Calculated properties

According to DFT-r2SCAN, YAgO$_2$ (#194) has a volume of 16.5 A^3/atom.

At the DFT-r2SCAN level, Ca$_2$Zn$_7$Ga (#115) shows a volume of 18.6 A^3/atom.

At the N12 level, SiCoGe (#62) (under uniaxial strain of -2% in the [010] direction) shows a volume of 13.3 A^3/atom.

At the EAM (force field) level, TiCu$_2$Al (#123) shows a volume of 14.6 A^3/atom. In the lab, TiCu2Al (Fm-3m) shows a volume of 13.66 Å³/atom (diffraction).

At the DFT-r2SCAN level, MgNiRh$_4$In$_2$ (#123) shows a volume of 15.1 A^3/atom.

According to r2SCAN+rVV10, SrCaY4S8 (R3m) has a volume of 27.3 A^3/atom.

At the DFT-PBEsol level, Na2H4BO4Cl (P4/nmm) shows a volume of 10.4 A^3/atom. As measured, it has a volume of 10.64 Å³/atom (diffraction).

According to DFT-r2SCAN, double perovskite Sr$_2$ZnTeO$_6$ (#87) has a volume of 12.6 A^3/atom.

At the DFT-r2SCAN level, LaUZn2Sb2O2 (P4mm) shows a volume of 20.8 A^3/atom.

According to DFT-r2SCAN, rock-salt ZrN (Fm-3m) (-1.5% uniaxial strain along [111]) has a volume of 12.0 A^3/atom. In the lab, unstrained ZrN (Fm-3m) shows a volume of 11.99 Å³/atom (diffraction).

At the SG4 level, LiNi$_2$P$_2$ (#139) ((001) biaxial strain, ε = +3%) shows a volume of 13.0 A^3/atom. In the lab, unstrained LiNi2P2 (I4/mmm) shows a volume of 13.04 Å³/atom (diffraction).

At the r2SCAN+D3(BJ) level, CdHg$_3$O$_4$ (#6) ((010) biaxial strain, ε = -2%) shows a volume of 15.1 A^3/atom.

At the LAK level, Sn$_2$GeSi (#5) shows a volume of 29.2 A^3/atom.

At the DFT-PBEsol level, Ta2Ge3 (C2/m) shows a volume of 16.3 A^3/atom.

At the DFT-HSE06 level, NaAgHgSiSeTe$_3$ (#1) shows a volume of 31.5 A^3/atom.

At the DFT-PBEsol level, Al$_3$PAs$_2$ (#156) (at 1.5 GPa) shows a volume of 21.7 A^3/atom.

At the DFT-r2SCAN level, Sr4Au2O (I4/mmm) shows a volume of 28.6 A^3/atom.

According to DFT-r2SCAN, SnGe$_5$ (#8) (at 0.5 GPa) has a volume of 24.5 A^3/atom.

According to DFT-PBEsol, TiCo$_2$Pt (#123) ((001) biaxial strain, ε = -2.25%) (remark: doubtful: the cells may be in different spin or electronic states, so their differences needn't come from the stated change) has a volume of 12.0 A^3/atom.

At the r2SCAN+D4 level, Mo$_3$P$_2$Te$_2$ (#160) shows a volume of 18.9 A^3/atom.

According to DFT-PBEsol, CuSiO$_3$ (#148) has a volume of 8.9 A^3/atom.

According to HISS, Ca$_2$Au$_3$ (#164) has a volume of 25.8 A^3/atom.

At the DFT-r2SCAN level, Ag$_3$PtF$_8$ (#21) shows a volume of 17.5 A^3/atom.

According to DFT-PBEsol, Cd$_3$STe$_2$ (#44) ((001) biaxial strain, ε = -3%) has a volume of 30.1 A^3/atom.

At the MACE-MPA-0 (machine-learned potential) level, Cs$_3$OsS$_4$ (#139) (remark: doubtful: it relaxed to a cell whose proportions differ from the given one's by over 8%) shows a volume of 35.9 A^3/atom.

At the DFT-r2SCAN level, NaHoF$_4$ (#5) shows a volume of 13.0 A^3/atom.

According to DFT (LDA), LiSnAs (#156) has a volume of 22.2 A^3/atom.

At the DFT-r2SCAN level, Na5AgO4 (C2/m) shows a volume of 14.6 A^3/atom.

According to DFT-r2SCAN, Li$_5$Si$_2$B$_{12}$ (#11) has a volume of 10.6 A^3/atom.

At the DFT-r2SCAN level, Ru$_2$Zn$_3$ (#213) shows a volume of 14.2 A^3/atom.

At the DFT-r2SCAN level, Pb3SnSeTe2S (Pmm2) shows a volume of 31.1 A^3/atom.

According to DFT-r2SCAN, GdClF$_2$ (#63) has a volume of 16.4 A^3/atom.